First-principles data

Mo2Cr3B4 (space group P2_1/c) by DFT-r2SCAN → shear modulus 186 GPa, Young's modulus 460 GPa, Poisson ratio 0.24, density 7.58 g/cm³, hydrostatic bulk modulus 291 GPa, universal anisotropy index 0.23
ZrNb2P (space group Cmcm) by DFT-r2SCAN → shear modulus 95.4 GPa, Young's modulus 242 GPa, Poisson ratio 0.27, density 7.22 g/cm³, hydrostatic bulk modulus 172 GPa, universal anisotropy index 0.07
BiScO4 (space group P2/c) by r²SCAN+rVV10 → shear modulus 68 GPa, Young's modulus 179 GPa
ZnRe2N4 (space group P63/mmc) by DFT-r2SCAN → shear modulus 89 GPa, Young's modulus 236 GPa
Mn6RuRh (space group P4/mmm) by DFT-r2SCAN → shear modulus 73.2 GPa, Young's modulus 184 GPa, Poisson ratio 0.25, density 7.92 g/cm³, hydrostatic bulk modulus 124 GPa, universal anisotropy index 2.0
TiV4W (space group F-43m) by DFT-r2SCAN → shear modulus 34.3 GPa, Young's modulus 97.3 GPa, Poisson ratio 0.42, density 8.44 g/cm³, hydrostatic bulk modulus 203 GPa, universal anisotropy index 0.35
LaY2Se3 (space group P-3m1) by r²SCAN+rVV10 → shear modulus 36.3 GPa, Young's modulus 95.0 GPa, Poisson ratio 0.31, density 6.12 g/cm³, hydrostatic bulk modulus 82.6 GPa, universal anisotropy index 4.2
CaRhGa6 (space group P4/mmm) by DFT-r2SCAN → shear modulus 30.9 GPa, Young's modulus 82.1 GPa, Poisson ratio 0.33, density 6.31 g/cm³, hydrostatic bulk modulus 80.3 GPa, universal anisotropy index 0.23
Ni5Rh2Zn (space group Fmmm) by DFT-r2SCAN → shear modulus 94.1 GPa, Young's modulus 246 GPa, Poisson ratio 0.31, density 9.95 g/cm³, hydrostatic bulk modulus 210 GPa, universal anisotropy index 0.90
La4Rh2Ga (space group Cc) by DFT-r2SCAN → shear modulus 18.0 GPa, Young's modulus 48.4 GPa, Poisson ratio 0.34, density 7.24 g/cm³, hydrostatic bulk modulus 50.7 GPa, universal anisotropy index 0.08
AgNiVO4 (space group R-3) by r²SCAN+rVV10 → shear modulus 25 GPa, Young's modulus 69 GPa
Fe2GeO5 (space group P-1) by r²SCAN+U → shear modulus 74.8 GPa, Young's modulus 191 GPa, Poisson ratio 0.28, density 4.95 g/cm³, hydrostatic bulk modulus 142 GPa, universal anisotropy index 0.26
MgMn2Ga2O8 (space group Imm2) by r²SCAN+U → shear modulus 72 GPa, Young's modulus 185 GPa
SrCaIrGa (space group R3m) by r²SCAN+rVV10 → shear modulus 10.8 GPa, Young's modulus 29.3 GPa, Poisson ratio 0.35, density 5.36 g/cm³, hydrostatic bulk modulus 26.0 GPa, universal anisotropy index 2.5
TaNi4Ag (space group F-43m) by DFT-r2SCAN → shear modulus 104 GPa, Young's modulus 270 GPa, Poisson ratio 0.30, density 11.7 g/cm³, hydrostatic bulk modulus 225 GPa, universal anisotropy index 0.11
ZrCoIr2 (space group P4/mmm) by DFT-r2SCAN → shear modulus 99.1 GPa, Young's modulus 259 GPa, Poisson ratio 0.31, density 14.9 g/cm³, hydrostatic bulk modulus 223 GPa, universal anisotropy index 1.3
Ga3Hf4N4Cl4 (space group P-1) by r²SCAN+rVV10 → shear modulus 17 GPa, Young's modulus 45 GPa
LiCaPtSb (space group F-43m) by r²SCAN+rVV10 → shear modulus 38 GPa, Young's modulus 98 GPa
Ca4Sb2S (space group I-42d) by r²SCAN+rVV10 → shear modulus 20.5 GPa, Young's modulus 52.8 GPa, Poisson ratio 0.29, density 3.71 g/cm³, hydrostatic bulk modulus 40.8 GPa, universal anisotropy index 0.65
LaYSiPoO4 (space group Pbcm) by DFT-r2SCAN → shear modulus 48 GPa, Young's modulus 125 GPa
PtTi7O16 (space group P-42m) by DFT-r2SCAN → shear modulus 63 GPa, Young's modulus 171 GPa
cubic perovskite SrZrO3 by DFT-r2SCAN → shear modulus 97.6 GPa, Young's modulus 245 GPa, Poisson ratio 0.25, density 5.28 g/cm³, hydrostatic bulk modulus 167 GPa, universal anisotropy index 0.31; vs lab value: density = 5.48 g/cm³ (cubic perovskite, pycnometry); SrZrO3 (Pnma): Poisson's ratio = 0.25, bulk modulus = 157 GPa (powder, quoted from McKnight et al. and Knight and Bull); SrZrO3 (perovskite, Pnma): Young's modulus = 169.5 GPa (ceramic, pressureless sintered, nanoindentation)
ScMgPdGa (space group F-43m) by DFT-r2SCAN → shear modulus 35.6 GPa, Young's modulus 94.8 GPa, Poisson ratio 0.33, density 5.85 g/cm³, hydrostatic bulk modulus 93.3 GPa, universal anisotropy index 2.4
NaSr3Ti4O12 (space group Im-3m) by DFT-r2SCAN → shear modulus 113 GPa, Young's modulus 281 GPa
Mg2CdAs2 (space group I4_1/acd) by DFT-r2SCAN → shear modulus 24 GPa, Young's modulus 63 GPa
La4GeAsTe2 (space group P2/m) by r²SCAN+rVV10 → shear modulus 36.0 GPa, Young's modulus 90.5 GPa, Poisson ratio 0.26, density 6.22 g/cm³, hydrostatic bulk modulus 62.3 GPa, universal anisotropy index 1.4
C6H16F4N2Si (space group P2_1) by r²SCAN+rVV10 → shear modulus 7.3 GPa, Young's modulus 18.8 GPa, Poisson ratio 0.29, density 1.61 g/cm³, hydrostatic bulk modulus 15.0 GPa, universal anisotropy index 2.1
TaFeRuGe (space group F-43m) by DFT-r2SCAN → shear modulus 69.7 GPa, Young's modulus 189 GPa, Poisson ratio 0.36, density 12.2 g/cm³, hydrostatic bulk modulus 223 GPa, universal anisotropy index 0.78
YF3 (space group Pm-3m) by DFT-r2SCAN → shear modulus 30.0 GPa, Young's modulus 79.8 GPa, Poisson ratio 0.33, density 2.94 g/cm³, hydrostatic bulk modulus 77.6 GPa, universal anisotropy index 9.8; vs lab value: YF3 (Pnma): density = 5.069 g/cm³
Nb8Zn (space group I4/mmm) by DFT-r2SCAN → shear modulus 23.4 GPa, Young's modulus 67.2 GPa, Poisson ratio 0.43, density 8.46 g/cm³, hydrostatic bulk modulus 170 GPa, universal anisotropy index 3.9
Sc2MnRh3 (space group Cmmm) by DFT-r2SCAN → shear modulus 69.0 GPa, Young's modulus 180 GPa, Poisson ratio 0.31, density 8.03 g/cm³, hydrostatic bulk modulus 157 GPa, universal anisotropy index 0.04
CrPd2Pt9 (space group P4/mmm) by DFT-r2SCAN → shear modulus 72.4 GPa, Young's modulus 198 GPa, Poisson ratio 0.37, density 18.6 g/cm³, hydrostatic bulk modulus 245 GPa, universal anisotropy index 0.23